| formula | space group | case | measured | functional | result |
|---|---|---|---|---|---|
| tetragonal Y3Al2 | P4/mbm | - | Y3Al2 (phase not stated): density 4.101 g/cm³ (X-ray density) | r2SCAN | ΔE_hull 28 meV/atom; cohesive energy 4.28 eV per atom; electronic DOS g(E_F) 0.79 per eV per atom; bare Sommerfeld coefficient 9.35 mJ/(mol K²); mass per unit volume 3.96 g/cm3 |
| TiZnBi | I4/mmm | - | - | PBEsol+DMFT | Sommerfeld coefficient 7.653 mJ/(mol K²) |
| tetragonal FeCo2Al3 | P4/mmm | (110) facet, 8.0 Å thin film | - | PBEsol+DMFT | Sommerfeld coefficient 40.596 mJ/(mol K²) |
| orthorhombic Rb2Pu2F7 | Cmmm | - | - | r2SCAN+U | ΔE_hull 63 meV/atom; electronic DOS g(E_F) 0.59 per eV per atom; bare Sommerfeld coefficient 15.4 mJ/(mol K²); mass per unit volume 5.99 g/cm3; density of states at the Fermi level with spin-orbit coupling 0.65 per eV per atom |
| orthorhombic Y3RhPd2InSn2 | Amm2 | (010) facet, 6.6 Å thin film | - | PBEsol+DMFT | Sommerfeld coefficient 12.348 mJ/(mol K²) |
| Ba11P10 | I4/mmm | - | - | r2SCAN+rVV10 | ΔE_hull 62 meV/atom; cohesive energy 4.06 eV per atom; electronic DOS g(E_F) 0.35 per eV per atom; bare Sommerfeld coefficient 17.6 mJ/(mol K²); mass per unit volume 4.67 g/cm3 |
| tetragonal Mg2ZrPd9 | P4/mmm | - | - | r2SCAN | ΔE_hull 13 meV/atom; cohesive energy 4.44 eV per atom; electronic DOS g(E_F) 0.82 per eV per atom; bare Sommerfeld coefficient 23.3 mJ/(mol K²); mass per unit volume 9.80 g/cm3 |
| MgAu2Ga2 | P63/mmc | - | - | r2SCAN | ΔE_hull 22 meV/atom; cohesive energy 3.20 eV per atom; electronic DOS g(E_F) 0.37 per eV per atom; bare Sommerfeld coefficient 4.35 mJ/(mol K²); mass per unit volume 9.44 g/cm3; formation energy per atom including spin-orbit coupling -0.381 eV per atom |
| D019 Ni3In | - | -2.4% strain along [0001], no Poisson relaxation | Ni3In (P63/mmc): Sommerfeld coefficient 51.6 mJ/(mol K²) (with the phonons' share taken from Ni₃Sn, at a low temperature, from the heat capacity, on a sintered polycrystal) | PBEsol+DMFT | Sommerfeld coefficient 27.120 mJ/(mol K²) |
| monoclinic Sc8GeTe3 | Pm | - | - | r2SCAN | ΔE_hull 0.0 meV/atom; cohesive energy 4.48 eV per atom; electronic DOS g(E_F) 0.56 per eV per atom; bare Sommerfeld coefficient 15.8 mJ/(mol K²); mass per unit volume 4.87 g/cm3; formation energy per atom including spin-orbit coupling -0.903 eV per atom |
| V2Ta3W2C7 | R3m | - | - | PBEsol+DMFT | Sommerfeld coefficient 19.96 mJ/(mol K²) |
| Mn2Al3 | P4132 | - | - | r2SCAN | C_v(50 K) 14.0 J/(mol K); C_v(100 K) 54.5 J/(mol K); C_v(200 K) 97.5 J/(mol K); C_v(298 K) 111.0 J/(mol K); C_v(600 K) 121.0 J/(mol K); C_v(1000 K) 123.5 J/(mol K) |
| monoclinic AgCrI4 | C2/m | - | - | r2SCAN+U+rVV10 | ΔE_hull 43 meV/atom; electronic DOS g(E_F) 0.14 per eV per atom; bare Sommerfeld coefficient 2.04 mJ/(mol K²); mass per unit volume 5.70 g/cm3; formation energy per atom including spin-orbit coupling -0.412 eV per atom |
| hexagonal Zn | P63/mmc | - | Zn (hcp, P63/mmc): cohesive energy 1.35 eV per atom, Sommerfeld coefficient 0.66 mJ/(mol K²); Zn (hexagonal, P63/mmc): density 7.1 g/cm³ | r2SCAN | ΔE_hull 9 meV/atom; cohesive energy 1.46 eV per atom; electronic DOS g(E_F) 0.19 per eV per atom; bare Sommerfeld coefficient 0.45 mJ/(mol K²); mass per unit volume 7.40 g/cm3 |
| triclinic Nb2V5Mo4 | P-1 | - | - | r2SCAN | ΔE_hull 72 meV/atom; cohesive energy 5.39 eV per atom; electronic DOS g(E_F) 0.98 per eV per atom; bare Sommerfeld coefficient 25.4 mJ/(mol K²); mass per unit volume 8.32 g/cm3 |
| rhombohedral RbLuO2 | R-3m | - | - | r2SCAN | C_v(50 K) 23.6 J/(mol K); C_v(100 K) 47.6 J/(mol K); C_v(200 K) 75.2 J/(mol K); C_v(298 K) 86.8 J/(mol K); C_v(600 K) 96.0 J/(mol K); C_v(1000 K) 98.4 J/(mol K) |